Simulation summary

[DFT (r2SCAN)] Mn11 Mo2 Ti6 [P-6m2, No. 187]: magnetization M = 0.00 Bohr magnetons per atom
[r²SCAN+U] Fe1 O6 Sb1 Sn1 [P42nm, No. 102]: magnetization M = 0.00 Bohr magnetons per atom
[hybrid DFT (HSE06)] Au1 Cd2 Zr1 [P4/mmm, No. 123], at the lattice parameters of ZrAuIn2: lowest zone-center optical phonon frequency (negative if imaginary) = 46.97 cm^-1
[dielectric-dependent PBE0] monolayer MoS2 covered by a-Al0.6Ga0.4O1.5 (remark: a learned potential made the glass; this method failed its lab check): calculated Eg (insulator) = 6.086 eV
[DFT (r2SCAN)] Al1 Fe1 Ga1 [P4/nmm, No. 129]: magnetization M = 0.00 Bohr magnetons per atom
[r²SCAN+rVV10] C14H10ClNO6 [P-1, No. 2]: formation energy per atom = -0.42 eV/atom
[DFT (r2SCAN)] Bi5 N1 O10 [P21/c, No. 14]: B0 = 35 GPa
[DFT (r2SCAN)] Ni4 Sc3 Si2 Sn2 [Immm, No. 71]: shear modulus = 77.3 GPa, tensile modulus = 192 GPa, ν = 0.24, ρ_calc = 6.30 g cm⁻³, B = 125 GPa, universal elastic anisotropy index = 0.16
[DFT (r2SCAN)] As4 Ge1 Sn1 Zn2 [I-4, No. 82], Vac_Zn^{0}, 2a site (0, 0, 0), Zn-rich conditions: formation energy before relaxation = 2.75 eV, total moment difference (final − initial) = 0.0 μ_B
[CCSD(T) embedded in RPA+] In1 P1, migration of the Na interstitial, +1 charge state (remark: The region's orbitals weren't clearly set apart from the rest in both structures, so the two regions may not be alike): barrier to long-range migration in 3D = 0.90 eV
[HISS+SOC] N2 O1 Ta1 Y1 [Pmc21, No. 26], at the lattice parameters of LaTaN2O: calculated smallest direct gap = 3.380 eV [experiment: unstrained N2 O1 Ta1 Y1 (alloy, Pnma): band gap 2.1 eV (diffuse reflectance)]
[r²SCAN+rVV10] SiO2(100) (P41212)/Ge(110) interface: shortest interatomic distance across the interface = 1.81 angstrom